| Crystal | Space group | Case | Theory | Remark | Calculated band gap [eV] | observed |
|---|---|---|---|---|---|---|
| tetragonal CuAlGe2P4 | I-42m, No. 121 | - | HSE06+D3 | - | 0.95 | - |
| monoclinic Na2MgZrSe4 | P2/m, No. 10 | - | TM | - | 0.75 | - |
| monoclinic Pb2SnGeTe4 | Cm, No. 8 | - | HSE06 hybrid DFT | - | 0.91 | - |
| cubic La3In5O12 | Ia-3d, No. 230 | start: r²SCAN | GW (G0W0@r²SCAN) | - | 4.11 | - |
| trigonal TiSi4C5 | P3m1, No. 156 | - | DFT (PBEsol) | - | 1.18 | - |
| orthorhombic MgNiVO(PO4)2 | Pnma, No. 62 | - | r²SCAN+U | - | 1.86 | - |
| CrO(PO4) | Cc | - | r²SCAN+U | - | 1.70 | - |
| Rb3Co2Br8 | R-3m | - | r²SCAN+U+rVV10 | - | 0.00 | - |
| tetragonal HoSe2 | P4/nmm, No. 129 | - | HSE06 hybrid DFT | 4f levels left out | 0.00 | - |
| tetragonal Mg2ScZrAu2In2 | P-4m2, No. 115 | - | r2SCAN meta-GGA | - | 0.00 | - |
| KCd2P3O10 | P21/m | - | HSE06 hybrid DFT | - | 5.47 | - |
| ZrSnTe4 | I-4 | on the lattice of TiSnTe4 | HISS+SOC | - | 0.86 | - |
| monoclinic TlV3O9 | C2/c, No. 15 | - | HSE06 hybrid DFT | - | 3.68 | - |
| hexagonal Ga2TeSe | P-6m2, No. 187 | - | HSE06 hybrid DFT | - | 1.02 | GaTe0.5Se0.5 (alloy, monoclinic, C2/m): band gap 1.8 eV (nanostructure, photoluminescence) |
| hexagonal CaPdO3 | P6322, No. 182 | - | HSE06 hybrid DFT | - | 3.43 | - |
| tetragonal AuInSe2 | P-421m, No. 113 | - | HSE06 hybrid DFT | - | 2.40 | - |
| orthorhombic YAlGeO5 | Pbam, No. 55 | - | DD-RSH-CAM with spin-orbit coupling | - | 7.48 | - |
| monoclinic Mn2Rh3Ir2 | C2/m, No. 12 | - | r2SCAN meta-GGA | - | 0.00 | - |
| tetragonal BaSiCl5F | I4mm, No. 107 | - | HSE06 hybrid DFT | - | 4.92 | - |
| MoW3 | Immm | +2% biaxial strain in the (010) plane, other dimensions held | r²SCAN+SOC | - | 0.00 | - |
| monoclinic In3GaSe3S | Cm, No. 8 | +1.5% uniaxial strain along [001] | rVV10 | doubtful: the gap is so narrow that the bands may be crossed or inverted | 0.11 | - |
| monoclinic Rb2IrH7 | C2/c, No. 15 | - | HSE06 hybrid DFT | - | 5.25 | - |
| Tl2Si2O5 | Pbcn | - | G0W0 with spin-orbit coupling | - | 4.23 | - |
| cubic Pd6SnPb | Fm-3m, No. 225 | 1 + 1 superlattice | vdW-DF3-opt2 | - | 0.00 | - |
| orthorhombic RhPt3 | Pmmm, No. 47 | - | HSE06 hybrid DFT | - | 0.00 | - |
| monoclinic OsSi2P4 | Cc, No. 9 | - | an optimally tuned hybrid with spin-orbit coupling | - | 1.28 | - |
| tetragonal LuAgS2 | I41/amd, No. 141 | - | HSE06 hybrid DFT | - | 1.75 | - |
| cubic Zr6AgZn | Pm-3, No. 200 | - | r2SCAN meta-GGA | - | 0.00 | - |
| monoclinic NaLiNpSe3 | P21/m, No. 11 | - | HSE06 hybrid DFT | - | 1.94 | - |
| cubic Cs3YF6 | Fm-3m, No. 225 | - | LDA (VWN) | - | 5.61 | - |
| tetragonal TiSnO3 | I4/m, No. 87 | - | HSE06 hybrid DFT | - | 2.57 | TiSnO3 (R-3): band gap 1.82 eV (powder, diffuse reflectance) |
| monoclinic K3Gd(PO4)2 | P21/m, No. 11 | - | HSE06 hybrid DFT | - | 6.81 | - |